Simulation summary

r2SCAN predicts that half-Heusler TiRhBi has a mean atomic volume of 20.2 Å³ per atom.
r2SCAN predicts that orthorhombic ordered Ba0.5Sr0.5Y2O4 (Pmc21, #26) has a mean atomic volume of 15.1 Å³ per atom.
r2SCAN predicts that monoclinic ordered AgTe0.5S0.5 (P21, #4) has a mean atomic volume of 24.5 Å³ per atom.
r2SCAN predicts that Re3Fe13 (Amm2) has a mean atomic volume of 12.2 Å³ per atom.
LDA predicts that chalcopyrite CuGaS2 (biaxial ε∥ = -1.2%, (110) plane) has a mean atomic volume of 17.8 Å³ per atom. Experiment gives unstrained CuGaS2 (I-42d) a volume of 18.75 Å³/atom (diffraction).
r2SCAN gives triclinic Cs2ZrBr3Cl3 (P1, #1) a mean atomic volume of 34.1 Å³ per atom.
r2SCAN predicts that monoclinic Ba3Ag2In4 (C2/m, #12) has a mean atomic volume of 31.8 Å³ per atom.
r2SCAN predicts that rhombohedral Hf4Cr3C2N5 (R3m, #160) has a mean atomic volume of 10.7 Å³ per atom.
r²SCAN+D3(BJ) gives monoclinic HfZrVTe6 (Cm, #8) (ferromagnetic (010) planes stacked antiferromagnetically) a mean atomic volume of 29.1 Å³ per atom.
r2SCAN predicts that tetragonal Ta2Cu (P4/nmm, #129) has a mean atomic volume of 16.0 Å³ per atom.
r2SCAN gives Fe13Si3 (Pm-3m) a mean atomic volume of 11.3 Å³ per atom.
r2SCAN predicts that orthorhombic VWSi2 (Pmma, #51) has a mean atomic volume of 13.7 Å³ per atom.
r2SCAN gives YAlO3 (Pnma) (+3% biaxial strain in the (100) plane) a mean atomic volume of 10.5 Å³ per atom. When unstrained YAlO3 (P63/mmc) is measured, the volume is 12.34 Å³/atom (diffraction).
r2SCAN gives LaTaN3 (P1) a mean atomic volume of 13.6 Å³ per atom.
PBEsol predicts that tetragonal YGaAl2N4 (P-42m, #111) has a mean atomic volume of 12.4 Å³ per atom.
r2SCAN predicts that triclinic MnIr7N16 (P1, #1) has a mean atomic volume of 9.1 Å³ per atom.
GAM gives cubic Ca8Co (Fm-3m, #225) (under uniaxial strain of -1.5% in the [110] direction) a mean atomic volume of 37.4 Å³ per atom.
r²SCAN+U predicts that a configurationally random alloy of Sr3V1.75Ti0.25O7 (I4/mmm, #139) has a mean atomic volume of 12.6 Å³ per atom.
r2SCAN predicts that MgLa2FeO6 (C2/m) (at 6 GPa) has a mean atomic volume of 11.1 Å³ per atom.
r2SCAN gives monoclinic Li2EuGeSe3S (Cm, #8) a mean atomic volume of 22.9 Å³ per atom.
MACE-MPA-0 (machine-learned potential) predicts that orthorhombic V2WCr3 (Cmmm, #65) has a mean atomic volume of 13.1 Å³ per atom.
r2SCAN predicts that tetragonal MgTaRhIr (I-4m2, #119) has a mean atomic volume of 15.3 Å³ per atom.
r2SCAN predicts that monoclinic Li3TaO4 (P2/c, #13) has a mean atomic volume of 9.3 Å³ per atom. Experiment gives it a volume of 9.40 Å³/atom (diffraction).
r²SCAN+rVV10 predicts that orthorhombic Rh5Zn2In5 (Pmn21, #31) has a mean atomic volume of 16.1 Å³ per atom.
r²SCAN+rVV10 gives orthorhombic Sn2GeSe3 (Immm, #71) a mean atomic volume of 25.1 Å³ per atom.
HSE06+D3(BJ) gives rhombohedral TiF (R-3m, #166) (biaxial ε∥ = +1%, (0001) plane) a mean atomic volume of 12.6 Å³ per atom.
LDA predicts that LiSr2AuO4 (P4/mmm) has a mean atomic volume of 13.3 Å³ per atom.
r²SCAN+D3(BJ) predicts that monoclinic Sr2Ca4TeSe5 (C2, #5) has a mean atomic volume of 28.2 Å³ per atom.
rigid-ion Morse (force field) predicts that ZrSn3O8 (Cm) has a mean atomic volume of 14.3 Å³ per atom.
r2SCAN predicts that tetragonal TiTaPd6 (P4/mmm, #123) has a mean atomic volume of 15.1 Å³ per atom.
r2SCAN predicts that tetragonal ordered BeSe0.5Te0.5 (P-4m2, #115) has a mean atomic volume of 19.9 Å³ per atom.
r2SCAN predicts that hexagonal CaPd6Al4 (P-6m2, #187) has a mean atomic volume of 16.2 Å³ per atom.